Formula; Space group; System; Functional; Remark; Result; expt.
TaHfC2; P4/mmm; -; DFT-PBEsol; -; "wavenumber of the lowest-lying optical phonon at the Brillouin zone centre (negative if imaginary) 162.7 cm^-1; phonon-limited basal-plane resistivity at 300 K 16.38 μΩ·cm; phonon-limited electrical resistivity ρc at 300 K 12.69 μΩ·cm; λ 0.552; 300 K electron mean free path 6.977 nm"; -
tetragonal NaRhAs; P4/nmm; -; DFT (r2SCAN); -; "D_calc 5.87 g cm⁻³; ΔE vs. competing phases -11 meV/atom; cohesive energy (E_coh) 3.72 eV/atom; DOS at the Fermi level 0.67 per eV per atom"; -
fluorite-type AuIn₂; -; uniaxial strain ε = -1% along [001]; DFT (r2SCAN); -; "phonon-limited basal-plane resistivity at 300 K 7.786 μΩ·cm; phonon-limited electrical resistivity ρc at 300 K 8.018 μΩ·cm; λ 0.412; 300 K electron mean free path 15.11 nm"; unstrained AuIn2 (Fm-3m): resistivity 8 μΩ cm (295 K, quoted from Jan et al.), resistivity 6.3 μΩ cm (273 K)
KScW2O8; P-3m1; -; DFT (r2SCAN); -; "D_calc 4.60 g cm⁻³; cohesive energy (E_coh) 6.30 eV/atom"; -
triclinic FeVMoO₇; P1̄; -; DFT (r2SCAN); -; "maximum local magnetic moment 3.88 μB; magnetic polarization J 0.00 T; energetic preference for ferromagnetism over the lowest-lying alternative ordering -13 meV per magnetic atom"; ordered moment 4 μB (for Fe, at 4 K, by neutron diffraction)
trigonal K₂BH₄; P3m1; -; r2SCAN+rVV10; -; "energy width ΔE of the transparent range above the lowest plasmon resonance 4.83 eV; bandwidth of hyperbolic dispersion 1.63 eV; chroma in the L*a*b* color space 35; L* value 59; a* 10; CIE b* 34"; -
tetragonal NaMgBN₂; I4̄m2; -; DFT (r2SCAN); -; "electronic contribution to the dielectric constant 3.27; minimum optical phonon frequency at q = 0 76 cm^-1; highest zone-centre phonon wavenumber with the longitudinal-optical (LO) correction 1876 cm^-1; mean polar phonon frequency 94 cm^-1"; -
tetragonal LiHg₂GaS₄; I4̄2m; -; DFT (r2SCAN); -; "electron density-of-states effective mass 0.18 mₑ; lightest principal electron mass 0.18 mₑ; m*e along the heaviest axis 0.21 mₑ; CB to CB+1 separation ΔE at the CBM k-point 2.78 eV; DOS effective mass md* for holes 1.46 mₑ; hole effective mass in the lightest direction 0.85 mₑ"; -
orthorhombic CaY₂Te₃; Immm; wavelength: 633, thickness: 200; PBEsol, for the best-conducting or the mean polarisation; -; lowest plasmon energy for the most conductive or the average polarisation 1.57 eV; -
fergusonite LaNbO4; C2/c; -; DFT-PBEsol; -; bulk elastic modulus 129 GPa; bulk modulus 111 GPa (high-pressure study to 3.3 GPa)
cubic Co₃PtN; Pm3̄m; -; DFT (r2SCAN); -; "current spin polarization -10 %; ħω_p (minimum over directions) 3.58 eV; maximum plasma frequency over all directions 3.58 eV; ρ × λ 11.2 10⁻¹⁶ Ω m²; resistivity × electron MFP, best axis 11.2 10⁻¹⁶ Ω m²; ρλ figure of merit along the least favorable axis 11.2 10⁻¹⁶ Ω m²"; -
orthorhombic CsNaTiO₃; Cmcm; -; DFT (r2SCAN); -; net magnetic moment μ 0.0 μB/atom; -
trigonal Pd₃P₂S₈; P3̄m1; sheet, 3L; PBE+D3(BJ); -; cleavage energy 0.4 J m⁻²; -
tetragonal Ba₂RhO₄; I4/mmm; double counting: following, kelvin: 600; PBEsol+DMFT at 600 K, paramagnetic; -; "DMFT bandgap Eg in the PM phase 0.0 eV; DMFT mass renormalization 1.5; linear specific-heat coefficient γ (DMFT, per f.u.) 19.4 mJ/(mol K²); largest screened local moment along one axis from paramagnetic DMFT 0.4 μB; maximum DMFT instantaneous local moment √⟨m_z²⟩ 1.37 μB"; -
hexagonal TaVC₂; P6̄m2; -; SevenNet-l3i5 (machine-learned potential); -; formation energy per atom -0.2 eV/atom; -
monoclinic NaCr₂S₄; C2/m; -; DFT-PBE; -; net magnetic moment μ 0.0 μB/atom; -
monoclinic ordered Hf₀.₅Zr₀.₅S₂; C2/m; sheet, 4L; PBE+D3(BJ); -; cleavage energy 0.4 J m⁻²; -
tetragonal CsPd₂Si₂; I4/mmm; -; r2SCAN, for the best-conducting or the mean polarisation; above a zero of ε1 at 1.85 eV that is too damped to count; lowest plasmon energy for the most conductive or the average polarisation 18.07 eV; -
zinc blende AlAs; F4̄3m; uniaxial strain ε = -3% along [111]; DFT-PBE; -; electron effective mass 0.32 mₑ; unstrained AlAs (zincblende, F-43m): electron mass 0.35 m_e (X minimum)
NbMo3N4; P-6m2; -; DFT (r2SCAN); -; wavenumber of the lowest-lying optical phonon at the Brillouin zone centre (negative if imaginary) 129.9 cm^-1; -
monoclinic KSb; P2₁/c; -; r2SCAN+rVV10; -; electron effective mass 0.51 mₑ; -
HgCdSe2; P212121; -; r2SCAN+rVV10; -; net magnetic moment μ 0.0 μB/atom; -
orthorhombic Mn₂FeCl₆; P2₁2₁2; -; r2SCAN+U+rVV10; -; net magnetic moment μ 0.0 μB/atom; -
hexagonal RbZnAs; P6̄m2; -; DFT (r2SCAN); -; V/N 28 Å^3/atom; -